Computed values

1. PbFCl-type barium hydride bromide: r2SCAN+rVV10 largest acousto-optic figure of merit for longitudinal sound 13.39 10⁻¹⁵ s³/kg, largest Brillouin figure n⁷p²/ρv 210 10⁻⁹ m² s/kg, change of the mean refractive index with pressure 17.08 10⁻³ per GPa, largest stress-optic coefficient 6.89 per TPa
2. orthorhombic F1 H3 K2 Mg1 (No. 71), under 6 GPa pressure: r2SCAN+D4 volume 13.2 Å³ per atom
3. triclinic C₂₈H₂₀Cl₆N₄ (No. 2): r2SCAN+rVV10 shifted to the HSE06 gap refractive index at long wavelengths 2.02, electronic permittivity 4.10, refractive index at 589 nm 2.47, birefringence at long wavelengths 0.862, birefringence at 589 nm 1.746, onset of direct absorption at 1 per μm 2.31 eV
4. cubic Ir1 Sn2 (No. 225): MS2 formation energy -0.37 eV per atom
5. CuCdAlTe3 (Cm), Te vacancy, site 2a at 0.83 0 0.61, in the growth that favours it most: r2SCAN+rVV10 with HSE06 band edges (remark: further charges may be stable) formation energy with Fermi level in mid gap 2.49 eV
6. triclinic Bi1 O5 Ti2 (No. 2): r2SCAN+U+rVV10 density 6.18 g/cm³, energy above competing phases 40 meV/atom, states at Fermi level 0.03 per eV per atom
7. Sc2CrAgC (P4/mmm): r2SCAN plasma frequency 3.09 eV, rms Fermi velocity 3.98 ×10⁵ m/s, resistivity times mean free path 22.4 ×10⁻¹⁶ Ω m², lowest plasma frequency 2.64 eV, highest plasma frequency 3.82 eV, resistivity times mean free path along best axis 14.7 ×10⁻¹⁶ Ω m²
8. monoclinic Ga2 Mn7 O6 (No. 12): r2SCAN density of states within about 0.4 eV of the Fermi level 0.360 states/eV per atom, spin polarisation near the Fermi level 39.48 %, largest spin moment on one atom 3.953 μB
9. tetragonal ditin(II) oxide sulfate (No. 114): r2SCAN mean phonon frequency (Sn) 114 cm-1, mean phonon frequency (S) 665 cm-1, mean phonon frequency (O) 461 cm-1
10. Sr3La4O9 (Cc): r2SCAN with spin–orbit coupling valence spin splitting 0.00 meV, conduction spin splitting 0.00 meV
11. luzonite-type InGa₃P₄ (No. 215), P vacancy: DD-RSH-CAM (remark: further charges may be stable) transition level above valence band (+3/+1) 0.09 eV, transition level below conduction band (+3/+1) 2.06 eV, transition level above valence band (+1/0) 1.14 eV, transition level below conduction band (+1/0) 1.01 eV, transition level above valence band (0/-1) 1.24 eV, transition level below conduction band (0/-1) 0.91 eV
12. orthorhombic Al2 Ti3 Zn2 (No. 65): r2SCAN nearest neighbours (Zn–Zn) 2.44 Å, nearest neighbours (Zn–Al) 2.57 Å, nearest neighbours (Ti–Zn) 2.78 Å, nearest neighbours (Ti–Ti) 2.79 Å
13. Ti4Si2CN (P-3m1): r2SCAN shear modulus 128 GPa, Young's modulus 312 GPa, Poisson ratio 0.22, density 4.53 g/cm³, hydrostatic bulk modulus 182 GPa, universal anisotropy index 0.18
14. aluminium nitride, substitutional C on the N site next to substitutional Be on the Al site: HSE06 metastable transition level above valence band (+3/+2) 1.06 eV, metastable transition level below conduction band (+3/+2) 4.54 eV, metastable transition level above valence band (+2/+1) 1.22 eV, metastable transition level below conduction band (+2/+1) 4.38 eV, metastable transition level above valence band (+1/0) 0.82 eV, metastable transition level below conduction band (+1/0) 4.78 eV
15. trigonal Cl1 Eu2 H3 (No. 164): r2SCAN field gradient Vzz (Eu) 10.2 ×10²¹ V/m², field gradient's asymmetry (Eu) 0.00, quadrupole coupling size (Eu) 222 MHz, highest NQR line (Eu) 66.6 MHz, field gradient Vzz (Cl) 0.186 ×10²¹ V/m², field gradient's asymmetry (Cl) 0.00
16. tetragonal Al2 Cu1 Ir2 Ni1 Ti2 (No. 115): r2SCAN mean Bader basin volume (Ti) 9.0 Å³, mean Bader basin volume (Ni) 14.1 Å³, mean Bader basin volume (Ir) 26.0 Å³, mean Bader basin volume (Cu) 13.8 Å³, mean Bader basin volume (Al) 5.9 Å³
17. Bi(0001) on CdF2(111) (fluorite structure): r2SCAN+rVV10 spacing 2.51 Å
18. orthorhombic Bi1 Cu3 S4 Sn1 (No. 61): r2SCAN+rVV10 formation energy -0.35 eV per atom
19. tetragonal La1 Mo2 O8 Y1 (No. 82): HSE06 sizes of the largest moments within atomic spheres (Mo) 0.46 μB
20. Sb4MnSe8 (R-3m), +2.4% biaxial strain in the (0001) plane, other dimensions held: HSE06 (remark: doubtful: the run may have ended in a false, metastable or unconverged electronic or spin state) largest spin moment on one atom 4.347 μB
21. monoclinic Cl7 Mo1 Tl3 (No. 8): r2SCAN+U+rVV10 nearest neighbours (Mo–Cl) 2.37 Å, nearest neighbours (Tl–Cl) 2.83 Å
22. hexagonal As1 Au1 Sr1 (No. 187): r2SCAN+rVV10 states at Fermi level with spin-orbit coupling 0.04 per eV per atom
23. tetragonal As2 Ca2 Cs1 K1 (No. 99): r2SCAN+rVV10 shifted to the HSE06 gap refractive index at 589 nm (across c) 2.73, refractive index at 589 nm (along c) 2.72
24. P63/mmc NiSb(10-10) on Pnma Sb2S3(101): r2SCAN+rVV10 shortest distance across 2.18 Å, interface dipole -0.11 eV
25. orthorhombic Rh1 Ru6 Ta5 (No. 71): r2SCAN nearest neighbours (Ta–Ru) 2.60 Å, nearest neighbours (Ta–Rh) 2.77 Å
26. Na4Ca2GeAs4 (Cc): r2SCAN+rVV10 energy above hull 0.0 meV/atom, cohesive energy 3.10 eV/atom, density 3.32 g/cm³
27. orthorhombic bismuth orthotantalate: HSE06+D3 calculated least direct gap 4.59 eV; vs measured: BiTaO4 (P-1): band gap 3.06 eV (powder, UV-vis diffuse reflectance)
28. cubic Ag4 Cl6 F1 Mn1 (No. 216): HSE06 calculated gap of one spin 3.92 eV
29. SrSnOSe (Pnma): r2SCAN+rVV10 formation energy -1.83 eV per atom
30. ferroelectric lithium metatantalate: HSE06 formation energy -2.80 eV per atom; vs measured: formation enthalpy -1419.2 kJ/mol (hexagonal, 298 K)
31. NiCd (Fd-3m): r2SCAN unscreened plasma energy of free electrons 4.63 eV, lowest plasmon 9.90 eV, plasmonic quality −ε1/ε2 at 633 nm 0.63, sunlight absorbed by an opaque piece 32 %, daylight through a 10 nm film 28 %, mean interband ε2 from 800 to 2500 nm 36
32. Ca2IrO4 (Cmmm): r2SCAN magnetic moment 0.00 μB per atom